r2SCAN gives Ca2Sn3O8 (C2/m) a phonon cut-off frequency ν_max of 661 cm-1, a frequency of the highest longitudinal optical (LO) mode at the Γ point of 661 cm-1, a mean vibrational frequency of 353 cm-1, a Θ_D from the first moment of the phonon DOS of 678 K, a largest phonon band gap of 0 cm-1 and a zero-point energy (ZPE) of 65.7 meV per atom.
r2SCAN gives Li_Si in Hf₃Si₂ (P4/mbm) (1 in 12) a density of states N(E) averaged over approximately E_F ± 0.4 eV of 0.661 states/eV per atom.
r2SCAN gives ScGeF7 (P21/m) a conduction-band effective mass along b of 1.5 m_0, an electron effective mass m_e* along the a direction of 1.9 m_0 and an effective electron mass along c* of 30 m_0.
r2SCAN gives TaNb₂Fe (I4/mmm) a Bader volume averaged over Ta sites of 17.4 Å3, a Bader volume averaged over Nb sites of 16.4 Å3 and a Bader volume averaged over Fe sites of 15.2 Å3.
HSE06 predicts that WNi₆Sn (P4/mmm) has a bulk elastic modulus of 208 GPa.
HSE06 gives CsNaMoCl6 (P312) (+2.4% biaxial strain in the (0001) plane, other dimensions held) a calculated band gap of 1.6 eV.
r2SCAN+rVV10 gives Ag₂AuSiSe₄ (I-42m) a volume of 24 Å³ per atom.
r2SCAN+rVV10 gives γ-Sr₂GeSe₄ a F_vib including zero-point energy at 50 K of 24 meV per atom, a F_vib including zero-point energy at 100 K of 18 meV per atom, a F_vib including zero-point energy at 298 K of -44 meV per atom, a F_vib including zero-point energy at 600 K of -200 meV per atom and a F_vib including zero-point energy at 1000 K of -466 meV per atom.
r2SCAN predicts that a (001) slab of Ca₄N₂S (Cmcm) (CaS termination above Ca, from the bulk band edges) has a surface ionisation energy of 2.8 eV.
r2SCAN predicts that Lu₃AlO₆ (R-3) has a crystallographic density D_x of 8.71 g/cc, an energy above the lowest-energy combination of other phases of 33 meV per atom and a cohesive energy E_c of 7.07 eV atom⁻¹.
DD-PBE0 predicts that CaMgPH (R-3m) (+2% biaxial strain in the (0001) plane) has a calculated band gap of 2.1 eV.
r2SCAN gives glassy Al–Te–O (22.6 at.% Al, 14.5 at.% Te and 62.9 at.% O) (remark: a learned potential made the glass) a static relative permittivity ε_r of 12.668.
r2SCAN gives La₄RuRh (P2₁/c) a bare plasma frequency ω_pl of 2.46 eV, a square root of the mean-square Fermi velocity of 3.28 ×10⁵ m/s, a product of resistivity and mean free path of 28.4 ×10⁻¹⁶ Ω m², a smallest principal plasma frequency of 2.35 eV, a highest plasma frequency ω_p in any direction of 2.67 eV and a ρ_0λ along the best axis of 24.8 ×10⁻¹⁶ Ω m².
r2SCAN+rVV10 gives Be2Zn5S7 (R3m) (+2% biaxial strain in the (0001) plane) an average electron effective mass of 0.25 m_0.
HSE06 gives sodium bismuth disulfide (R-3m) a calculated band gap of 2.1 eV. When NaBiS2 (alloy, Fm-3m) is measured, the band gap is 1.4 eV (nanostructure, optical absorption).
r2SCAN+rVV10 predicts that glassy SiAsSe (atomic ratio Si:As:Se = 11:6:83) (remark: a learned potential made the glass) has a vibrational specific heat (harmonic, T = 100 K) of 0.227 kJ/(kg K), a vibrational specific heat (harmonic, T = 150 K) of 0.271 kJ/(kg K), a vibrational specific heat (harmonic, T = 200 K) of 0.295 kJ/(kg K), a vibrational specific heat (harmonic, T = 250 K) of 0.309 kJ/(kg K), a vibrational specific heat (harmonic, T = 300 K) of 0.318 kJ/(kg K) and a vibrational specific heat (harmonic, T = 400 K) of 0.327 kJ/(kg K).
HSE06 gives SiB2O5 (Pbam) a calculated band gap of 8.4 eV.
r2SCAN+rVV10 predicts that La8P3Te4Se (R-3m) has a ρλ product along the least favorable axis of 49.7 ×10⁻¹⁶ Ω m².
r2SCAN+rVV10 predicts that TlCuTe (P-6m2) has an unscreened free-electron (Drude) plasma energy of 1.81 eV, a smallest principal Drude plasma energy ħω_p of 1.37 eV, a ħω of the lowest plasmon of 12.15 eV, an opaque-surface solar absorptance α_sol of 64 %, a light transmittance τ_v of a 10 nm layer of 34 % and a bandwidth of hyperbolic dispersion of 0.04 eV.
r2SCAN+rVV10 gives K2MgSn2S6 (C2/m) a r.m.s. amplitude of vibration of potassium parallel to the a axis at 298 K of 0.147 angstrom, a K rms displacement from equilibrium along b, ⟨u_b²⟩^(1/2), at 298 K of 0.149 angstrom, a root mean square atomic displacement (K, ∥ c, 298 K) of 0.122 angstrom, a r.m.s. amplitude of vibration of magnesium parallel to the a axis at 298 K of 0.100 angstrom, a Mg rms displacement from equilibrium along b, ⟨u_b²⟩^(1/2), at 298 K of 0.096 angstrom and a root mean square atomic displacement (Mg, ∥ c, 298 K) of 0.128 angstrom.
r2SCAN+rVV10 gives Nb₃TeAt₇ (P3m1) an E_f of -0.4 eV atom⁻¹.
r2SCAN+rVV10 gives Bi₂InO₆ (P4₂/mnm) a lowest of the three principal plasma energies of 2.18 eV, an intermediate principal plasma energy normalized to the largest of 1, a solar absorptivity of a planar surface of 77 %, a visible light transmittance of a film 200 nm thick of 39 %, a plasmonic quality factor −ε_1/ε_2 at 555 nm of 0.00 and an optical reflectance for 555 nm light of 15 %.
HSE06 predicts that Cl on Te's site next to P on Te's site in zinc-blende CdTe (F-43m) has an E_bind (E_F at midgap, positive = bound) of 0.39 eV, an E_bind (E_F at the CBM, positive = bound) of 0.39 eV and an E_bind (neutral defects, positive = bound) of 1.90 eV.
HSE06 gives C5H5Br2N (Pca21) a calculated band gap of 3.6 eV.